## SrSiO<sub>3</sub>(10-1) covered by Ge<sub>2</sub>Sb<sub>2</sub>Te<sub>5</sub>(0001)
r2SCAN+rVV10 results
work of separation: 0.315 J/m²
shortest distance across: 3.03 Å
interface dipole: 0.106 eV

## ScNi2Au in P4/mmm
r²SCAN results
field gradient Vzz (Sc): 0.55 ×10²¹ V/m²
field gradient's asymmetry (Sc): 0.00
quadrupole coupling size (Sc): 2.93 MHz
highest NQR line (Sc): 0.628 MHz
field gradient Vzz (Ni): -2.41 ×10²¹ V/m²
field gradient's asymmetry (Ni): 0.69

## ScIn3O6 in P1
r²SCAN results
magnetic moment: 0.00 μB/atom

## Sb4Se3S3 in Pmc21, Cr on Sb's site
the study of a defect in HSE06 (with r2SCAN+rVV10's lattice and size correction) results
defect's acceptor level by HSE06, above the valence-band top: 0.92 eV
defect's deepest level by HSE06, from the nearer band edge: 0.59 eV

## C6F8O4 in P-1, -1.5% uniaxial strain along [100]
r2SCAN+D3(BJ) results
volume: 11.8 Å³/atom

## HfCoRhSn in F-43m, double counting: fixed, bands: r2scan, kelvin: 600
r2SCAN+DMFT at 600 K with a fixed double counting, paramagnetic results
paramagnet's gap by DMFT: 0.0 eV
paramagnet's largest lasting local moment along one axis by DMFT: 0.88 μB
largest instantaneous local moment along one axis by DMFT: 1.51 μB

## Sb2OSeS in C2/m, no. 12
r2SCAN + SOC results
remark: The undoped crystal's own electrons and holes change the coefficient by 10 μV/K or more up to 10¹⁸ per cm³ at 900 K, and the second set's often at heavier doping and lower temperature too. Those values hang on the gap, and on giving electrons and holes the same relaxation time. r2SCAN usually makes a gap too narrow. HSE06 gives these bands a gap of 1.57 eV
undoped Seebeck coefficient (best conducting, 600 K): -831 μV/K
undoped Seebeck coefficient (best conducting, 900 K): -636 μV/K
undoped Seebeck coefficient (second, 600 K): 121 μV/K
undoped Seebeck coefficient (second, 900 K): 82 μV/K
undoped Seebeck coefficient (third, 600 K): 823 μV/K
undoped Seebeck coefficient (third, 900 K): 698 μV/K

## monoclinic Hf<sub>2</sub>Se<sub>3</sub> in Cc, #9
r²SCAN results
shear modulus: 46 GPa
Young's modulus: 114 GPa

## monoclinic Ba<sub>2</sub>N<sub>2</sub>Br in C2/c, #15, under uniaxial strain of -1.6% in the [100] direction
HSE06 results
volume: 25.0 Å³/atom

## Ni9CuSn2 in P4/mmm
r²SCAN results
electrons per atom (filled shells, Ni 3d): 8.9
band centre from the Fermi level (filled shells, Ni 3d): -1.85 eV
electrons per atom (filled shells, Cu 3d): 9.7
band centre from the Fermi level (filled shells, Cu 3d): -2.89 eV
electrons per atom (filled shells, Sn 5s): 1.4
band centre from the Fermi level (filled shells, Sn 5s): -8.64 eV

## monoclinic Rb<sub>2</sub>Cu<sub>4</sub>Cm<sub>4</sub>S<sub>9</sub> in C2/m, #12
r²SCAN results
volume: 22.6 Å³/atom

## triclinic Ca<sub>2</sub>AgWO<sub>6</sub> in P1, #1
r²SCAN results
electrons per atom (filled shells, Ag 4d): 9.4
band centre from the valence band top (filled shells, Ag 4d): -2.99 eV
electrons per atom (filled shells, W 5d): 3.1
band centre from the valence band top (filled shells, W 5d): -4.76 eV
electrons per atom (filled shells, O 2p): 5.0
band centre from the valence band top (filled shells, O 2p): -2.77 eV

## double perovskite Sr2AlTaO6 in Fm-3m, at 10 GPa
HSE06 results
lattice constant a: 7.661 Å
density: 7.077 g/cm³
mean distance to the nearest neighbour: 2.050 Å
shortest distance from Sr to its first shell of neighbours: 2.709 Å
longest distance from Sr to its first shell of neighbours: 2.709 Å
change in volume: -4.674 %
observed: Sr2AlTaO6 (Fm-3m) at ambient pressure: a = 7.795 Å (polycrystal)

## monoclinic CrGe<sub>2</sub>F<sub>6</sub> in C2/c, #15
r2SCAN+U+rVV10 results
hole mass (at 7° from c): 19 m_e

## GaN, (O<sub>N</sub> + N<sub>i</sub>) complex
r²SCAN results
binding energy (positive if they attract) (O_N(+1) + N_i(-1) → O_N–N_i(0)): 1.35 eV

## monoclinic Bi<sub>2</sub>InCrO<sub>6</sub> in P2<sub>1</sub>/c, #14
HSE06 results
calculated band gap: 2.81 eV

## cubic ZrO<sub>2</sub>(110) covered by SnTe(110)
r2SCAN+rVV10 results
work of separation: 0.78 J/m²
shortest distance across: 2.09 Å
interface dipole: 1.95 eV

## orthorhombic KLaPt<sub>2</sub>O<sub>6</sub> in Pmn2<sub>1</sub>, #31
r²SCAN results
magnetic moment: 0.00 μB/atom

## monoclinic Tl<sub>2</sub>PbNpS<sub>4</sub> in P2/m, #10, recoil-free γ-ray resonance absorption by neptunium-237
r2SCAN+rVV10 results
isomer shift against NpAl2 (Np): -2 mm/s

## monoclinic Cu<sub>2</sub>MgRe<sub>2</sub>Cl<sub>12</sub> in P2, #3
r2SCAN+rVV10 results
calculated band gap: 0.33 eV

## rhombohedral Mn<sub>2</sub>Ti<sub>3</sub>Sb(PO<sub>4</sub>)<sub>6</sub> in R3, #146
r2SCAN+U results
magnetic moment: 0.03 μB/atom

## monoclinic K<sub>4</sub>MnAs<sub>2</sub>S<sub>8</sub> in P2/c, #13
r2SCAN+rVV10 results
largest spin moment within a sphere: 4.36 μB
best other order less best altermagnet: -4.9 meV per magnetic atom

## tetragonal ScMn<sub>2</sub>B<sub>2</sub> in I4/mmm, #139
r²SCAN results
quadrupole coupling size (Mn): 21.2 MHz
highest NQR line (Mn): 6.36 MHz
field gradient Vzz (B): -0.33 ×10²¹ V/m²
field gradient's asymmetry (B): 0.00
quadrupole coupling size (B): 0.326 MHz
highest NQR line (B): 0.163 MHz

## Ba4Zr3TiO12 in I4mm, (100) surface, ending in Zr3TiO8 over Ba4O4, from the bulk band edges
HSE06 results
surface ionization energy: 6.58 eV